Computed values

Within r2SCAN+U, Mo₄Y₃LaO₁₄ (space group P1̄, no. 2) is found to have a Curie temperature of 128 K, a magnetic transition temperature (MFA) of 199 K, a Weiss constant θ of 196 K, a spin-wave bandwidth of 85 meV, a spin-wave stiffness constant D of 112 meV Å² and an Aex of 1.3 pJ/m. Within HSE06, C₂₀H₂₂CuO₄ (space group P1̄, no. 2) is found to have a max abs(m) in Cu atomic spheres of 0.75 μB. Pd2PtGa (space group Fmmm) was studied in r2SCAN, where its L* value equals 83, its a* value equals -2, its b* (CIELAB color) equals 3 and its metric chroma C*ab equals 4. Within r2SCAN shifted to the HSE06 gap, TlNaCO₃ (space group C2/m, no. 12) is found to have a static refractive index n(0) of 1.92, an ε_inf of 3.69, a refractive index n (λ = 589 nm) of 1.99, a Δn (long-wavelength limit) of 0.314, a birefringence value (Δn) at λ = 589 nm of 0.380 and an Abbe number of 17. Within r2SCAN+rVV10, Tl2NpTe3 (space group C2/m) is found to have an energy above the hull (EAH) of 38 meV/atom, a cohesive energy of the solid of 3.60 eV atom⁻¹, a density of 8.02 g cm⁻³ and a formation enthalpy with spin-orbit coupling of -0.696 eV atom⁻¹. The C-Si pair (CAs–SiAs) in zinc blende gallium(III) arsenide (space group F4̄3m, no. 216) was studied in HSE06, where its binding energy (positive means attraction) for Fermi energy at the valence band edge equals -0.28 eV, its binding energy (positive means attraction) for Fermi energy at mid-gap equals -0.28 eV, its binding energy (positive means attraction) for Fermi energy at the conduction band edge equals -0.28 eV and its binding energy (positive means attraction) for neutral defects equals -0.28 eV. Within vdW-DF, ZrSi₂C₃ (space group Imm2, no. 44) (uniaxial strain ε = +1.5% along [010]) is found to have a strain energy per atom of 1.837 meV/atom and a uniaxial stress (tension positive) of 3.040 GPa. Within r2SCAN, Zn₄Ca₅Sr (space group P4/mmm, no. 123) is found to have a partial DOS of Sr 4d states at EF per eV and Sr atom of 1.25, a partial DOS of Ca 3d states at EF per eV and Ca atom of 0.63 and a partial DOS of Zn 3d states at EF per eV and Zn atom of 0.005. A (101)-oriented surface of rutile stannic oxide (5.3 Å thick) was studied in HSE12, where its computed minimum direct energy gap equals 2.873 eV. When bulk SnO2 (P42/mnm) is measured, the band gap is 3.6 eV (300 K, optical). Within PET-OMat-S (machine-learned potential), AgCdAlSe3 (space group Cm) is found to have a lowest zone-center optical phonon frequency (negative if imaginary) of 33.32 cm^-1. Within r2SCAN+rVV10, copper strontium tin selenide (space group I222, no. 23) is found to have a mean energy of the filled selenium 4p states measured from the valence band edge of -3.74 eV. Within HSE06+SOC, hole transport in ScY₃O₆ (space group R3̄, no. 148) (remark: The holes are so heavy that they may hop rather than move in bands, which the calculation assumes) is found to have a (PF/τ)_max (300 K) of 13 ×10¹⁰ W/(m K² s), a (PF/τ)_max (600 K) of 16 ×10¹⁰ W/(m K² s) and a (PF/τ)_max (900 K) of 16 ×10¹⁰ W/(m K² s).